Calculated properties

formula	space group	system	method	result	measured
junction between GaAs and InGaP (75% In), (001) orientation, at the in-plane lattice constant of GaAs	-	-	HSE06 with spin–orbit coupling	electron barrier from the first layer into the second -0.055 eV; hole barrier from the first layer into the second 0.366 eV; calculated first layer's gap 1.304 eV; calculated second layer's gap 1.615 eV	-
SnO2	Pnma	-	r2SCAN shifted to the HSE06 gap	onset of direct absorption at 1 per μm 3.86 eV; calculated onset above band gap 0.66 eV; onset of direct absorption at 10 per μm 4.97 eV; direct absorption at 589 nm 0.00 per μm; efficiency of an ideal solar cell 0.5 μm thick by direct absorption 1.1 %	-
Eu3WO6Cl3	P63/m	-	r2SCAN meta-GGA	net magnetic moment 0.00 μB per atom	-
NiAs-type TiSe (10-10) surface	-	outermost layer Se, subsurface 2 Ti	r2SCAN meta-GGA	outer atoms move out from slab middle (Se) 0.06 Å	-
Na2PdSe2	Cmc21	-	r2SCAN meta-GGA	volume 22.5 Å³ per atom	-
In2Si2O7	C2/m	+1% uniaxial strain along [001]	HSE06 hybrid DFT	calculated smallest direct gap 4.807 eV; energy relative to the unstrained cell 0.596 meV/atom; uniaxial stress, positive in tension 1.602 GPa	-
In3S4	R-3m	-	r2SCAN meta-GGA	volume 23.0 Å³ per atom	In3S4 (Fd-3m): volume = 22.02 Å³/atom (diffraction)
Fe2TiSi	Pnma	-	r2SCAN meta-GGA	density 5.90 g/cm³; energy above competing phases 229 meV/atom; cohesive energy 4.97 eV/atom; states at Fermi level 0.58 per eV per atom	-